The first ionization energy of the technetium atom is 7.12 eV.

Palladium's first ionization energy is 8.34 eV.

The measured first ionization energy of magnesium is 7.65 eV.

What is the first ionization energy of tantalum? It is 7.55 eV.